Computed values

| Formula | Space group | Functional | Remark | Volume [Å³/atom] | measured |
|---|---|---|---|---|---|
| Y4Ir2Pd | C2/m | HSE06 | - | 23 | - |
| calcium monosilicide | Cmcm | r2SCAN | - | 24 | - |
| alpha-nitrogen | Pa-3 | rev-vdW-DF2 | doubtful: two programs disagree under rev-vdW-DF2 | 21 | - |
| Ca1 K1 Na1 Sn1 | F-43m | r2SCAN | - | 31 | - |
| tetragonal strontium magnesium molybdate | - | r2SCAN | - | 12 | Sr2MgMoO6 (P-1): volume = 12.27 Å³/atom (diffraction) |
| La8CoPdPt2 | P2/m | r2SCAN | - | 32 | - |
| W3ZrS8 | P-6m2 | rev-vdW-DF2 | - | 19 | - |
| KAs | Cmcm | PET-OMat-S (machine-learned potential) | - | 32 | KAs (P212121): volume = 34.11 Å³/atom (diffraction) |